| formula | space group | case | functional | remark | highest-frequency Γ mode without LO–TO splitting [1/cm] | expt. |
|---|---|---|---|---|---|---|
| double perovskite Sr2HoRuO6 | - | - | r²SCAN | without LO-TO splitting | 767 | - |
| MoNi5 | No. 65 | at 8 GPa | r²SCAN | without LO-TO splitting | 291 | - |
| TiS | No. 187 | - | CHGNet 0.3.0 (machine-learned potential) | without LO-TO splitting | 241 | - |
| Cd4Hg2S4TeSe | No. 1 | +4.5% biaxial strain parallel to (001), zero out-of-plane strain | MACE-MPA-0 (machine-learned potential) | without LO-TO splitting | 230 | - |
| Bi8Te3 | No. 166 | - | GFN1-xTB (tight binding) | without LO-TO splitting | 173 | - |
| PdAuF4 | No. 15 | - | r²SCAN | has imaginary modes; without LO-TO splitting | 522 | - |
| TaSnSSe3 | No. 156 | - | r2SCAN+D3(BJ) | without LO-TO splitting | 328 | - |
| In3Ga4P6As | No. 160 | - | GGA-PBEsol | without LO-TO splitting | 373 | - |
| Ag2SiSe3 | Cmc21 | - | PET-OMAD-S (machine-learned potential) | without LO-TO splitting | 440 | - |
| MgO | No. 136 | - | PET-OMat-S (machine-learned potential) | without LO-TO splitting | 596 | MgO (rocksalt, Fm-3m): highest zone-centre phonon 401 cm⁻¹ (powder, IR absorption) |
| V2Ni | No. 69 | (010) plane strained biaxially by +2% | r²SCAN | without LO-TO splitting | 278 | - |
| CaSc2Pt3 | No. 123 | - | HSE12s | without LO-TO splitting | 263 | - |
| In2SnTeO8 | No. 65 | - | r²SCAN | without LO-TO splitting | 759 | - |
| LiZrIrSn | No. 216 | - | BLYP | without LO-TO splitting | 362 | - |
| K2YO6I | No. 225 | (001) plane strained biaxially by +2% | GGA-PBEsol | without LO-TO splitting | 753 | - |
| ordered TiS1.5Se0.5 | No. 164 | - | r2SCAN+D3(BJ) | without LO-TO splitting | 377 | - |